DFT results

When Sc2S3 (Fddd) is measured, the band gap is 2.53 eV (powder, diffuse reflection spectroscopy). At the HLE17 level, Sc2S3 [Fddd] shows a computed minimum direct band gap of 1.541 eV.